Simulation summary

| Formula | Symmetry | Case | Theory | Result | experimental value |
|---|---|---|---|---|---|
| (100) Al₃PAs₂ surface | I-4m2, no. 119 | t_film = 4.0 Å | PBE+D3 | E_vac − E_VBM 5.67 eV | - |
| intermetallic Li₅Pd₄Zn₂Ga₇ | P-3m1, no. 164 | - | r²SCAN | theoretical density 7.04 g cm⁻³; cohesive energy 3.07 eV atom⁻¹; total density of states (TDOS) at EF 0.282 per eV per atom | - |
| AlB2-type HfB2 | P6/mmm | at 10 GPa | r²SCAN | density of states N(E) averaged over approximately EF ± 0.2 eV 0.094 states/eV per atom | - |
| ordered Ba₀.₅Sr₀.₅ | Pm-3m, no. 221 | - | r2SCAN, quasi-harmonic to first order | mean linear thermal expansion coefficient at room temperature from r2SCAN 23.9 10⁻⁶/K; mode-averaged Grüneisen parameter at room temperature calculated with the r²SCAN functional 0.97; (∂P/∂T)_V at room temperature (r2SCAN) 0.68 MPa/K | - |
| c-BP | - | - | MS2 | volume 11.6 Å³/atom | volume 11.77 Å³/atom (diffraction) |
| sodium strontium antimonide (NaSrSb) | F-43m, no. 216 | - | HSE | calculated direct gap Eg^dir 2.30 eV | - |
| strontium iron silicide (SrFe₂Si₂) | I4/mmm, no. 139 | - | r²SCAN | theoretical density 4.77 g cm⁻³; energy above the lowest-energy combination of other phases 102 meV/atom; cohesive energy 4.35 eV atom⁻¹; total density of states (TDOS) at EF 0.35 per eV per atom | - |
| Ga3Al2SbAs4 | Cm | - | r²SCAN | theoretical density 4.75 g cm⁻³; energy above the lowest-energy combination of other phases 19 meV/atom; cohesive energy 3.43 eV atom⁻¹ | - |
| (102) ordered W₀.₅Mo₀.₅O₃ surface | P2₁, no. 4 | - | r2SCAN+rVV10 | surface semilocal ionization energy 9.01 eV; surface electron affinity (semilocal DFT) 6.76 eV | - |
| Rb2Pt | Fm-3m | - | r2SCAN+rVV10 | volume 39.0 Å³/atom | - |
| half-Heusler HfPtGe | F-43m, no. 216 | uniaxial [001] strain of +2.4% | r²SCAN | average electron effective mass 1.04 m_0 | - |
| BeZnSeTe | R3m, no. 160 | -1% isotropic strain within the (0001) plane | HSE06@PBE | calculated direct gap Eg,dir 2.374 eV | - |
| lithium manganese nitride (LiMnN₂) | I-42d, no. 122 | - | r²SCAN | volume 10.7 Å³/atom | - |
| PtGeSe | P213 | - | r2SCAN+rVV10 | theoretical density 10.46 g cm⁻³; energy above the lowest-energy combination of other phases 21 meV/atom; cohesive energy 4.90 eV atom⁻¹ | PtGeSe (orthorhombic, Pca21): density 10.52 g/cm³ (X-ray density) |
| Cu3Mn3Ta2O12 | Cm | - | r²SCAN | theoretical density 7.22 g cm⁻³; energy above the lowest-energy combination of other phases 106 meV/atom; cohesive energy 5.53 eV atom⁻¹; total density of states (TDOS) at EF 0.17 per eV per atom | - |
| SrAlSiH | P3m1 | - | GGA-PBEsol | refractive index √ε∞ (PBEsol) 3.88; energy Eph of the lowest phonon mode linking the valence band maximum and conduction band minimum 10.7 meV | - |